Simulation summary

We ran PET-OMat, quasi-harmonic to first order, at constant pressure (on a structure that the potential relaxed and DFT didn't) on LaBC5 in C2221 and found that its constant-pressure heat capacity at room temperature from a machine-learning potential is 86.1 J/(mol K). When La3NpO8 in C2/c (element: Np) is calculated with harmonic phonons in HSE06 (as a correction to r2SCAN's), the high-to-low edge ratio of the lowest-lying vibrational band gap with the HSE06 hybrid functional (1 for a gapless spectrum) is 1.05, the vibrational zero-point energy (ZPE) with the HSE06 hybrid functional is 53.9 meV per atom, the lattice vibrational entropy at 298 K from HSE06 harmonic phonons is 298 J/(mol K), the lattice heat capacity at 298 K from HSE06 harmonic phonons is 247 J/(mol K), the neptunium phonon band centre (HSE06 hybrid functional) is 191 cm⁻¹ and the Np mean force constant ⟨F⟩ from HSE06 is 926 N/m. When θ-Al2Cu (under an applied pressure of 1.5 GPa) is calculated with PET-OMAD-S (machine-learned potential), the lowest zone-center optical phonon frequency (negative if imaginary) is 136.7 cm⁻¹, the average linear thermal expansion coefficient at room temperature is 16.66 ×10⁻⁶ K⁻¹, the α_⊥c(300 K) is 16.31 ×10⁻⁶ K⁻¹, the linear expansion coefficient α_∥c at room temperature is 17.38 ×10⁻⁶ K⁻¹, the Grüneisen γ(300 K) is 2.038 and the isobaric heat capacity C_p at room temperature is 70.83 J/(mol K). Experimentally, Al2Cu (I4/mcm) at ambient pressure has a linear thermal expansion coefficient of 16.1 10⁻⁶/K and a heat capacity of 73.56 J/(mol K) (290 to 373 K, mean over 17-100 C). When SrAuSb in P63/mmc is calculated with PET-OMAD-S (machine-learned potential), the S at 298.15 K is 142.74 J/(mol K). When alpha-magnesium hydride (MgH2) in P42/mnm is calculated with r2SCAN, quasi-harmonic to first order, at constant pressure, the r2SCAN isobaric heat capacity at room temperature is 35.1 J/(mol K). Measurements on it find a heat capacity of 35.4 J/(mol K) (298.15 K, evaluated compilation). We ran PET-OMAD-S (machine-learned potential) on defect chalcopyrite cadmium thioaluminate (CdAl2S4) and found that its average linear thermal expansion coefficient at room temperature is 7.702 ×10⁻⁶ K⁻¹, its Grüneisen γ(300 K) is 0.579, its isobaric heat capacity C_p at room temperature is 151.90 J/(mol K) and its S at 298.15 K is 191.73 J/(mol K). When LaGaGe in P3m1 (temperature: 300) is calculated with self-consistent phonons (a learned potential corrected by r2SCAN, on DFT's structure as the potential relaxed it when warm), the lattice vibrational entropy at room temperature (SCPH, ML force field corrected to r2SCAN) is 113.7 J/(mol K), the SCPH stabilisation temperature with a machine-learned force field corrected to the r2SCAN level is 0.0 K and the anharmonicity measure σ^A at room temperature without zero-point motion (SCPH, r2SCAN-corrected potential) is 0.18. We ran PBEsol on wurtzite BP in P63mc (at 8 GPa) and found that its lowest zone-center optical phonon frequency (negative if imaginary) is 205.9 cm⁻¹, its average linear thermal expansion coefficient at room temperature is 2.131 ×10⁻⁶ K⁻¹, its α_⊥c(300 K) is 2.058 ×10⁻⁶ K⁻¹, its linear expansion coefficient α_∥c at room temperature is 2.278 ×10⁻⁶ K⁻¹, its Grüneisen γ(300 K) is 0.601 and its isobaric heat capacity C_p at room temperature is 28.30 J/(mol K). In the lab, BP (F-43m) at ambient pressure shows a linear thermal expansion coefficient of 2.9 10⁻⁶/K (300 K). In the lab, BP (zinc blende, F-43m) at ambient pressure shows a linear thermal expansion coefficient of 3.2 10⁻⁶/K (300 K, single-crystal XRD plus neutron powder diffraction). In the lab, BP (zincblende, F-43m) at ambient pressure shows a linear thermal expansion coefficient of 3.65 10⁻⁶/K and a heat capacity of 30.25 J/(mol K) (298.15 K). We ran PBEsol, harmonic on divanadium hydride (V2H) in P42/nnm (element: H) and found that its ω_upper/ω_lower for the first phonon band gap (PBEsol, 1 if none) is 3.09, its PBEsol zero-point energy is 121.3 meV per atom, its vibrational entropy at 298 K (PBEsol) is 53.4 J/(mol K), its vibrational heat capacity at 298 K from PBEsol harmonic phonon calculations is 46.8 J/(mol K) and its average H vibrational frequency (PBEsol) is 1503 cm⁻¹. We ran PBEsol, harmonic on Li7B2 in P-6m2 and found that its ω_upper/ω_lower for the first phonon band gap (PBEsol, 1 if none) is 1.02, its PBEsol zero-point energy is 62.4 meV per atom and its vibrational entropy at 298 K (PBEsol) is 177.3 J/(mol K). We ran r2SCAN, quasi-harmonic to first order, at constant pressure on ScTi2B6 in P6/mmm and found that its r2SCAN isobaric heat capacity at room temperature is 137.7 J/(mol K). When CaPd in Pm-3m is calculated with PET-OMAD, quasi-harmonic to first order, at constant pressure, on a structure that the potential relaxed and DFT didn't, the constant-pressure heat capacity at room temperature from a machine-learning potential is 49.6 J/(mol K).